DFT results

formula	space group	system	theory	remark	result	experimental value
cubic perovskite GaLaO3	-	-	HSE06	-	theoretical E_g^dir 5.00 eV; ρ_calc 7.34 g/cm3; formation energy ΔE_cp relative to the most competing phases 65 meV/atom	GaLaO3 (Pnma): band gap = 4.4 eV; GaLaO3 (perovskite, Pnma): density = 7.208 g/cm³ (from unit-cell volume)
GaBAsSb	Pmm2	-	PET-MAD-S 1.6 (machine-learned potential)	-	bulk modulus K 78 GPa	-
Fe2Pd8Ta	C2/m	-	r2SCAN	-	on-site magnetic moment m_Ta -0.15 μ_B; on-site magnetic moment m_Fe 3.46 μ_B	-
As4Cd2GeSi	I-4	V_Ge^0, Ge-rich	r2SCAN+rVV10	ends as As on Ge's site beside a vacancy of As	change in net magnetic moment 0.0 μ_B	-